DFT results

Calculations on Ca4ScMg5 in P4/mmm with r2SCAN yield a computed bandgap of 0.0 eV.
With r2SCAN, we obtain for Sc3Mn7B2 in R-3m a computed bandgap of 0.0 eV.
Calculations on TaTi₃CN in Cm, #8 with optB88-vdW yield a computed bandgap of 0.0 eV.
Calculations on ZrTiSe₂H₂Br₂ in R3m, #160 (-0.75% (0001) biaxial strain) with LDA yield a computed bandgap of 1.2 eV.
With HSE06, we obtain for Ti₂SnPtS₈ in P3m1, #156 (-0.8% (0001) biaxial strain) a computed bandgap of 1.0 eV.
With HSE06, we obtain for ZnTaO₃ in P1̄, #2 a computed bandgap of 2.7 eV.
Calculations on Sc₈RhCu₂ in C2/m, #12 with r2SCAN yield a computed bandgap of 0.0 eV.
With HSE06, we obtain for CaAsO₃ in P1̄, #2 a computed bandgap of 5.4 eV.
Calculations on Na₂Sc₂SnS₆ in C2/m, #12 with r2SCAN yield a computed bandgap of 1.6 eV.
Calculations on Ga₃AlO₆ in P1̄, #2 with r2SCAN yield a computed bandgap of 3.5 eV. Experimentally, Al0.5Ga1.5O3 (alloy, monoclinic beta, C2/m) has a band gap of 5.15 eV (film, XPS energy loss onset).
Calculations on CoGe (cobalt monogermanide) in P6/mmm, #191 with r2SCAN+SOC yield a computed bandgap of 0.0 eV. Experimentally, CoGe (P213) has a band gap of 0 eV (metallic, no gap).
With LDA, we obtain for Zr2CrAu in P4/mmm (on the lattice of Zr2MoAu) a computed bandgap of 0.0 eV.
Calculations on CaAuSi₃ in I4mm, #107 (cell parameters taken from CaCuSi₃) with LDA yield a computed bandgap of 0.0 eV.
With SCAN, we obtain for FeRuSi4 in P4/mmm (1 + 1 superlattice) a computed bandgap of 0.0 eV.
With HSE06, we obtain for RbKPb₂F₆ in Amm2, #38 a computed bandgap of 4.6 eV.
Calculations on Ce₂Co₁₂Si₇ in P6̄, #174 with r2SCAN yield a computed bandgap of 0.0 eV.
Calculations on Hf₅VN₆ in C2/m, #12 with HSE06 yield a computed bandgap of 0.0 eV.
Calculations on Cr2AlB in P63/mmc (-1.6% uniaxial strain along [11-20]) with LDA yield a computed bandgap of 0.0 eV.
Calculations on NaPSe2 in R-3m (on the lattice of NaAsSe2) with PBEsol yield a computed bandgap of 0.2 eV.
Calculations on Y₂S₂BrI in Pmm2, #25 with r2SCAN0 yield a computed bandgap of 4.6 eV.
With HSE06, we obtain for Cs₃InS₃ in C2/m, #12 a computed bandgap of 3.5 eV.
Calculations on Cs₅KAsI₃ in C2/m, #12 with r2SCAN yield a computed bandgap of 0.1 eV.
Calculations on TiSe₂ (titanium(IV) selenide) in P6₃mc, #186 (at 4 gigapascals) with r2SCAN+rVV10 yield a computed bandgap of 0.0 eV. Experiment gives TiSe2 (1T, normal (undistorted) phase, P-3m1) at ambient pressure a band gap of 0.08 eV (single crystal, ARPES).
With HSE06, we obtain for ErAgP₂Se₆ in P3̄1c, #163 (remark: 4f levels left out) a computed bandgap of 2.5 eV.